Simulation summary

Q: What does PBEsol give for FeNi10Pt in C2/m (-2.4% uniaxial strain along [010]) (remark: without LO-TO splitting)?
A: The highest-frequency Γ mode without LO–TO splitting is 305 cm⁻¹.

Task: estimate the PET-MAD-S 1.6 (machine-learned potential) result for MgZnZr in P4/nmm (+1.2% biaxial strain in the (001) plane) (remark: doubtful: it relaxed to a cell whose proportions differ from the given one's by over 8%; without LO-TO splitting).
Answer: highest-frequency Γ mode without LO–TO splitting 254 cm⁻¹

Q: What does r²SCAN give for AcScTeO6 in P312 (+2% uniaxial strain along [0001], other dimensions held) (remark: without LO-TO splitting)?
A: The highest-frequency Γ mode without LO–TO splitting is 686 cm⁻¹.

Q: What does r²SCAN give for La6ZnGe2S14 in P3 (remark: without LO-TO splitting)?
A: The highest-frequency Γ mode without LO–TO splitting is 426 cm⁻¹.

Q: What does AM05 give for Bi2MnTe4 in R-3m (remark: without LO-TO splitting)?
A: The highest-frequency Γ mode without LO–TO splitting is 149 cm⁻¹.

Q: What does MACE-MPA-0 (machine-learned potential) give for YZnAsO in R-3m (remark: without LO-TO splitting)?
A: The highest-frequency Γ mode without LO–TO splitting is 399 cm⁻¹.

Q: What does PBEsol give for Ge2PdYZn in I-4m2 (remark: without LO-TO splitting)?
A: The highest-frequency Γ mode without LO–TO splitting is 280 cm⁻¹.

Q: What does r²SCAN give for Zr3Co4Ge4 in Immm (-0.8% biaxial strain in the (001) plane) (remark: without LO-TO splitting)?
A: The highest-frequency Γ mode without LO–TO splitting is 307 cm⁻¹.

Task: estimate the r2SCAN+rVV10 result for F4H3NZr in P-1 (remark: without LO-TO splitting).
Answer: highest-frequency Γ mode without LO–TO splitting 3572 cm⁻¹

Task: estimate the r2SCAN+rVV10 result for InGeCrF6 in P3 (remark: doubtful; without LO-TO splitting).
Answer: highest-frequency Γ mode without LO–TO splitting 576 cm⁻¹

Task: estimate the PET-OMat-S (machine-learned potential) result for P2PdPtTm2 in P-4m2 (remark: without LO-TO splitting).
Answer: highest-frequency Γ mode without LO–TO splitting 245 cm⁻¹

Task: estimate the EAM (force field) result for Co4FeNi in P3m1 (remark: without LO-TO splitting).
Answer: highest-frequency Γ mode without LO–TO splitting 313 cm⁻¹

Task: estimate the PET-OMAD-S+D3(BJ) (machine-learned potential) result for GaIn5S3Se3 in P3m1 (+2.25% biaxial strain in the (0001) plane) (remark: without LO-TO splitting).
Answer: highest-frequency Γ mode without LO–TO splitting 275 cm⁻¹

Q: What does r2SCAN+D3(BJ) give for GaSeCl in P21/m (on the lattice of GaSCl) (remark: without LO-TO splitting)?
A: The highest-frequency Γ mode without LO–TO splitting is 433 cm⁻¹.

Task: estimate the PBEsol result for As3Ga2In2Sb in P3m1 (at 1 GPa) (remark: without LO-TO splitting).
Answer: highest-frequency Γ mode without LO–TO splitting 249 cm⁻¹

Task: estimate the PBEsol+U result for InO6ReSr2 in P2_1/c (remark: without LO-TO splitting).
Answer: highest-frequency Γ mode without LO–TO splitting 767 cm⁻¹

Task: estimate the PET-MAD-S 1.6+D3(BJ) (machine-learned potential) result for ordered AuBr0.5I0.5 in P-42_1m (+1% uniaxial strain along [110]) (remark: without LO-TO splitting).
Answer: highest-frequency Γ mode without LO–TO splitting 229 cm⁻¹

Task: estimate the PBEsol result for Al2Hf5N3 in R-3m (remark: without LO-TO splitting).
Answer: highest-frequency Γ mode without LO–TO splitting 551 cm⁻¹

Task: estimate the PBEsol result for Rh2Zr in Fd-3m (remark: without LO-TO splitting).
Answer: highest-frequency Γ mode without LO–TO splitting 316 cm⁻¹

Task: estimate the WC result for CuO in P4_2/mmc (-2.4% uniaxial strain along [100]) (remark: without LO-TO splitting).
Answer: highest-frequency Γ mode without LO–TO splitting 544 cm⁻¹
Experiment gives unstrained CuO (monoclinic (tenorite), C2/c) a highest zone-centre phonon of 625 cm⁻¹ (powder, 300 K, Raman spectroscopy).

Task: estimate the r2SCAN+rVV10 result for CdSb2 in I4_122 (remark: without LO-TO splitting).
Answer: highest-frequency Γ mode without LO–TO splitting 181 cm⁻¹

Task: estimate the PBEsol result for Cu2GaInO4 in C2/m (remark: without LO-TO splitting).
Answer: highest-frequency Γ mode without LO–TO splitting 679 cm⁻¹

Task: estimate the r²SCAN result for GdBi2O4I in P4/mmm (remark: without LO-TO splitting).
Answer: highest-frequency Γ mode without LO–TO splitting 524 cm⁻¹

Q: What does PBEsol give for L12 GeMn3 (remark: without LO-TO splitting)?
A: The highest-frequency Γ mode without LO–TO splitting is 306 cm⁻¹.